Computed values

La4CoAl [F-43m] by r2SCAN meta-GGA => states at the Fermi level per eV per atom of its element (La 5d) 0.98, states at the Fermi level per eV per atom of its element (La 4f) 0.11, states at the Fermi level per eV per atom of its element (Co 3d) 0.65, states at the Fermi level per eV per atom of its element (Al 3p) 0.39
Sr8Fe3N8 [C2/m], (010) surface, ending in Sr8Fe3N8 over Sr8Fe3N8 by r2SCAN meta-GGA => surface energy 0.72 J/m²
Ti3Pd3Si2Ge [P-6] by MACE-MPA-0 (machine-learned potential) => volume 15.1 Å³ per atom
cubic GeTe [Fm-3m] by r2SCAN+rVV10 => volume 26.3 Å³ per atom; vs expt.: volume = 27.16 Å³/atom (diffraction)
ZnInGa [C2/m] by r2SCAN meta-GGA => mean Bader charge (Zn) -0.20 e, mean Bader charge (In) 0.26 e, mean Bader charge (Ga) -0.05 e
Au3CuAg2 [C2/m], uniaxial strain ∥ [010]: -1.5% by r2SCAN meta-GGA => lowest optical phonon at the zone centre (negative if imaginary) 62.21 cm⁻¹
K2Cu3P4O12F4 [P21/c] by r2SCAN+U => energy above hull 0.0 meV/atom, density 3.43 g/cm³
β-lead dioxide [P42/mnm] by r2SCAN meta-GGA => elongation of the equilibrium shape 1.16, flatness of the equilibrium shape 1, share of the equilibrium shape on its main form of face 40 %, mean surface energy of the equilibrium shape 0.916 J/m², formation energy of a 5 nm particle -0.860 eV per atom, sphericity of the equilibrium shape 0.93
Ce3AlVS7 [P63], (10-10) facet, outermost layer S, subsurface S and Ce, from the bulk band edges by r2SCAN meta-GGA => surface electron affinity 3.77 eV
tiemannite (mercury selenide) by r2SCANh => lattice constant a 6.164 Å; vs expt.: a = 6.084 Å (zincblende, 298 K)
Ag5PSe4Cl2 [Amm2] by r2SCAN meta-GGA => field gradient Vzz (P) -0.46 ×10²¹ V/m², field gradient's asymmetry (P) 0.93, field gradient Vzz (Cl) -6.33 ×10²¹ V/m², field gradient's asymmetry (Cl) 0.12, quadrupole coupling size (Cl) 12.5 MHz, highest NQR line (Cl) 6.27 MHz
Al5BN6 [P31m], uniaxial strain ∥ [0001]: +2% by DFT (PBEsol) (remark: without LO-TO splitting) => highest zone-center phonon 790 cm⁻¹